{"compound": "Y12Cu5In", "space_group": "Immm, orthorhombic", "method": "r²SCAN", "mean atomic volume [Å3/atom]": 26.0}
{"compound": "pentaerythritol (C5H12O4)", "system": "at a pressure of 4 GPa", "method": "SevenNet-l3i5+D3(BJ) (machine-learned potential)", "mean atomic volume [Å3/atom]": 6.5, "lab value": "C5H12O4 (I-4) at ambient pressure: volume = 7.49 Å³/atom (15 K, diffraction)"}
{"compound": "BaSr3I4Br4", "space_group": "Pm", "method": "PBEsol", "mean atomic volume [Å3/atom]": 33.0}
{"compound": "corderoite (Hg3S2Cl2)", "space_group": "I213", "method": "PBEsol", "mean atomic volume [Å3/atom]": 25.6, "lab value": "volume = 25.52 Å³/atom (diffraction)"}
{"compound": "V2Co3Pt3", "space_group": "Pmmm, orthorhombic", "method": "r²SCAN", "mean atomic volume [Å3/atom]": 13.1}
{"compound": "ZnZrF6", "space_group": "R-3", "system": "+1.6% uniaxial strain along [0001]", "method": "r²SCAN", "mean atomic volume [Å3/atom]": 16.3}
{"compound": "Zr2ZnSb", "space_group": "P21/m, monoclinic", "method": "r²SCAN", "mean atomic volume [Å3/atom]": 20.7}
{"compound": "SbAs", "space_group": "P213", "method": "r²SCAN", "mean atomic volume [Å3/atom]": 29.4, "lab value": "SbAs (R-3m): volume = 25.35 Å³/atom (diffraction)"}
{"compound": "Ca2Rh4PdSb3", "space_group": "P-4m2, tetragonal", "method": "r²SCAN", "mean atomic volume [Å3/atom]": 20.2}
{"compound": "CdZn3GeO6", "space_group": "R3m, rhombohedral", "method": "r²SCAN", "mean atomic volume [Å3/atom]": 11.8}
{"compound": "CdHg2BeS4", "space_group": "Cm, monoclinic", "method": "MACE-MPA-0 (machine-learned potential)", "mean atomic volume [Å3/atom]": 23.0}
{"compound": "CsLiSeCl6", "space_group": "P312, trigonal", "method": "r2SCAN+rVV10", "mean atomic volume [Å3/atom]": 30.6}
{"compound": "ordered AgSe0.5S1.5", "space_group": "Cc, monoclinic", "method": "r²SCAN", "mean atomic volume [Å3/atom]": 22.5}
{"compound": "Rb2LiNF6", "space_group": "Fm-3m, cubic", "method": "r2SCAN+rVV10", "mean atomic volume [Å3/atom]": 12.7}
{"compound": "CuMnPdO4", "space_group": "Imma", "method": "r2SCAN+U", "mean atomic volume [Å3/atom]": 11.0}
{"compound": "FePd4In5", "space_group": "P4/mmm", "method": "SevenNet-l3i5 (machine-learned potential)", "mean atomic volume [Å3/atom]": 17.7}
{"compound": "La6Ga2NF", "space_group": "Fm-3m, cubic", "method": "r2SCAN+rVV10", "mean atomic volume [Å3/atom]": 25.4}
{"compound": "La2Au3ZnGa4", "space_group": "P-4m2, tetragonal", "method": "r²SCAN", "mean atomic volume [Å3/atom]": 20.5}
{"compound": "SrMoSbO6", "space_group": "P-31c, trigonal", "method": "r2SCAN+U", "mean atomic volume [Å3/atom]": 14.4}
{"compound": "HfAsS", "space_group": "P4/nmm", "method": "r²SCAN", "mean atomic volume [Å3/atom]": 18.0}
{"compound": "Gd2AsBr2", "space_group": "P-3m1, trigonal", "method": "r2SCAN+rVV10", "mean atomic volume [Å3/atom]": 28.6}
{"compound": "Pd7SnSi2", "space_group": "I4/mmm, tetragonal", "method": "r²SCAN", "mean atomic volume [Å3/atom]": 15.6}
{"compound": "Ba2MgAg6Ga", "space_group": "R-3m, rhombohedral", "method": "r²SCAN", "mean atomic volume [Å3/atom]": 25.9}
{"compound": "WCl4", "space_group": "C2/m", "method": "PET-OMat (a learned potential that was trained on PBE), at its own relaxed structure and not DFT's", "remark": "in space group P-1", "mean atomic volume [Å3/atom]": 29.4}